DFT results

formula & space group & case & experiment & method & remark & result \\
\hline
C13H13NOSe & P-1 & - & - & r2SCAN+SOC & - & r2SCAN band gap with spin-orbit coupling 2.55 eV \\
MgCdHg$_{4}$Se$_{2}$Te$_{4}$ & C2 & - & - & DFT (r2SCAN) & - & effective mass of electrons 0.37 mₑ \\
Mg$_{2}$ZnSe$_{2}$S & Cmc2$_{1}$ & aluminum-for-zinc substitution & - & hybrid DFT (HSE06) & further charges may be stable & (1+/0) CTL above the VBM 3.48 eV; (1+/0) CTL below the CBM 0.05 eV \\
B$_{3}$S$_{3}$Br$_{3}$ & P2$_{1}$/c & - & - & r2SCAN+rVV10 & - & effective mass of electrons 3.30 mₑ \\
CaV$_{2}$O$_{6}$ & C222 & - & - & DFT (r2SCAN) & - & energy offset between the first and second valence bands 0.02 eV \\
Na$_{3}$WO$_{4}$Cl & P4/nmm & - & a = 7.518, c = 5.36 Å (293 K, diffraction) & vdW-DF-cx & - & lattice parameter a 7.551 Å; c 5.363 Å \\
Ca$_{2}$SeF$_{2}$ & P$\bar{3}$m1 & constrained to the Ca$_{2}$SF$_{2}$ lattice & - & DFT-PBEsol & - & second-order elastic constant C$_{33}$ 153.8 GPa; second-order elastic constant C$_{44}$ 53.78 GPa; Poisson's ratio (Voigt–Reuss–Hill average) 0.288; aggregate compressional wave velocity V$_{P}$ 6.069 km/s; v$_{t}$ (polycrystal) 3.311 km/s; Θ$_{D}$ (elastic) 428.0 K \\
MgRhPt2 & P4/mmm & - & - & DFT (r2SCAN) & - & hyperbolic bandwidth 0.00 eV; average interband ε₂ between 800 and 2500 nm 53 \\
Rb$_{3}$Er(PO$_{4}$)$_{2}$ & P$\bar{3}$m1 & p-type carriers & - & hybrid DFT (HSE06) & The holes are so heavy that they may hop rather than move in bands, which the calculation assumes & highest power factor normalised by the relaxation time at 300 K 21 ×10¹⁰ W/(m K² s); highest power factor normalised by the relaxation time at 600 K 23 ×10¹⁰ W/(m K² s); highest power factor normalised by the relaxation time at 900 K 22 ×10¹⁰ W/(m K² s) \\
YAu$_{6}$Ga & C2/m & - & - & hybrid DFT (HSE06) & - & calculated band gap 0.00 eV \\
Hf4PtAg & P4/mmm & - & - & DFT (r2SCAN) & - & elastic constant C$_{11}$ 223 GPa; elastic constant C$_{12}$ 90.3 GPa; elastic constant C$_{13}$ 115 GPa; elastic constant C$_{33}$ 164 GPa; elastic constant C$_{44}$ 76.8 GPa; elastic constant C$_{66}$ 62.4 GPa \\
Sc$_{2}$ZrCo$_{4}$Ge$_{4}$ & Immm & - & - & DFT (r2SCAN) & - & B 115 GPa \\
LuBiCl$_{6}$ & C2 & - & - & r2SCAN+rVV10 & - & specific heat c$_{v}$ at 298 K 0.317 J g⁻¹ K⁻¹ \\
CrPSe$_{3}$S & C2/m & - & - & r2SCAN+rVV10 shifted to the HSE06 gap & - & c-axis refractive index at 589 nm 2.82; index of refraction along b at a wavelength of 589 nm 3.54; n (E ∥ a, λ = 589 nm) 3.73 \\
C$_{3}$H$_{10}$Cl$_{2}$N$_{2}$ & P2$_{1}$/c & - & - & r2SCAN+rVV10 & - & d$_{NN}$(H–N) 1.03 Å; d$_{NN}$(C–H) 1.09 Å; smallest nitrogen–nitrogen separation d$_{min}$ 1.45 Å; d$_{NN}$(C–Cl) 1.77 Å; d$_{NN}$(H–Cl) 2.18 Å \\
Sc2Rh12Si7 & P-3 & - & - & DFT (r2SCAN) & - & d$_{NN}$(Rh–Si) 2.34 Å; d$_{NN}$(Sc–Si) 3.01 Å \\
Sr2Pd3ZnGa4 & P-4m2 & - & - & DFT (r2SCAN) & - & unscreened plasma frequency 4.88 eV; RMS Fermi velocity 6.44 ×10⁵ m/s; resistivity–mean free path product (ρλ) 13.8 ×10⁻¹⁶ Ω m²; ħω_p,min 3.63 eV; maximum Drude plasma frequency 5.40 eV; product of bulk resistivity and mean free path (ρ$_{0λ}$) along the optimal axis 11.0 ×10⁻¹⁶ Ω m² \\
FrTl(SO4)2 & R-3 & - & - & DFT (r2SCAN) & - & average Fr Bader charge 0.95 e; average Tl Bader charge 1.88 e; average S Bader charge 4.06 e; average O Bader charge -1.37 e \\
MnCuSb$_{2}$ & P$\bar{3}$m1 & - & - & DFT (r2SCAN) & - & C$_{abs}$/V of a small sphere in water (400–700 nm) 16 μm²/μm³; C$_{abs}$/V of a small sphere in water (700–1350 nm) 3.8 μm²/μm³ \\
AlN & F-43m & +2% biaxial strain in the (001) plane & unstrained AlN (P63mc): density 3.3 g/cm³ (ceramic, 99% purity) & DFT (r2SCAN) & - & mass density 3.213 g/cm³; mean distance to the closest neighbouring atom 1.903 Å; distance from aluminum to the closest atom in its first coordination shell 1.903 Å; distance from aluminum to the furthest atom in its first coordination sphere 1.903 Å; strain component in the direction normal to (001) -2.217 % \\
Au$_{2}$SiBi & R$\bar{3}$m & - & - & DFT (r2SCAN) & - & d$_{NN}$(Au–Si) 2.57 Å; d$_{NN}$(Au–Bi) 3.00 Å \\
CaPd4InSn2 & R-3m & - & - & DFT (r2SCAN) & - & atomic volume 18.6 A^3/atom \\
Ca$_{2}$FeIrO$_{6}$ double perovskite & - & - & - & r2SCAN+U & - & calculated band gap 0.18 eV \\
Zn$_{3}$CoS$_{4}$ & I$\bar{4}$2m & - & - & DFT (r2SCAN) & - & calculated band gap 1.67 eV \\